Simulation summary

- RbK2YI6 (R3, #146): r²SCAN+rVV10 mean atomic volume 47.4 Å³ per atom
- Pd6CuSb (C2/m, #12): DFT (r2SCAN) Cu-site Vzz 0.84 ×10²¹ V/m², asymmetry parameter of the electric field gradient at Cu 0.54, Cu quadrupolar coupling constant CQ (absolute value) 4.48 MHz, highest Cu NQR frequency 2.34 MHz, Sb-site Vzz -5.88 ×10²¹ V/m², asymmetry parameter of the electric field gradient at Sb 0.40
- CsVF5 (C2/c, #15): r²SCAN+U Cs-site Vzz 0.81 ×10²¹ V/m², asymmetry parameter of the electric field gradient at Cs 0.93, Cs quadrupolar coupling constant CQ (absolute value) 0.067 MHz, highest Cs NQR frequency 0.013 MHz, V-site Vzz -10.8 ×10²¹ V/m², asymmetry parameter of the electric field gradient at V 0.14
- NaIr2Ga2 (P4/mbm): DFT (r2SCAN) spectral width of the indefinite-permittivity range 0.00 eV, average interband ε₂ between 800 and 2500 nm 34
- HfV2Ni9 (P4/mmm, #123): r²SCAN + SOC local orbital moment on V for spin quantisation along the c axis -0.007 Bohr magnetons, orbital contribution to the V magnetic moment with spins oriented along the a axis -0.008 Bohr magnetons
- MgPd6Pt5 (Cmmm): DFT (r2SCAN) interband ε2 at 3 eV 11, interband ε2 at 5 eV 4.6
- C15H16N2O6 (P21): r²SCAN+rVV10 N 2p orbital occupancy per atom 3.0, occupied N 2p band centre relative to the VBM -4.88 eV
- Ca3N2 (R-3c, #167): r²SCAN + SOC (remark: The undoped crystal's own electrons and holes change the coefficient by 10 μV/K or more up to 10¹⁸ per cm³ at 900 K, and the second set's often at heavier doping and lower temperature too. Those values hang on the gap, and on giving electrons and holes the same relaxation time. r2SCAN usually makes a gap too narrow. HSE06 gives these bands a gap of 1.72 eV) 900 K thermoelectric power (TEP) without doping -541 μV K⁻¹
- Cs4Ca3F10 (I4/mmm, #139), pH: 7: a Pourbaix diagram (r²SCAN, with tabulated energies of ions and oxides) aqueous decomposition free energy ΔG_pbx at 1.23 V and pH 7 0.32 eV/atom, atomic fraction lost to dissolution or gas evolution at pH 7 and 1.23 V (excluding O and H) 100 %, volume ratio of oxygen-containing solid products to the parent phase at pH 7 and 1.23 V 0.0
- Ti2CuAl3 (Pm, #6): hybrid DFT (HSE06) mean atomic volume 15.4 Å³ per atom
- Hf4CuZn3 (P4/mmm): DFT (r2SCAN) formation energy from the elements -0.19 eV/atom
- Y2Au (Pnma, #62): DFT (r2SCAN) spectral width of the indefinite-permittivity range 0.00 eV, average interband ε₂ between 800 and 2500 nm 25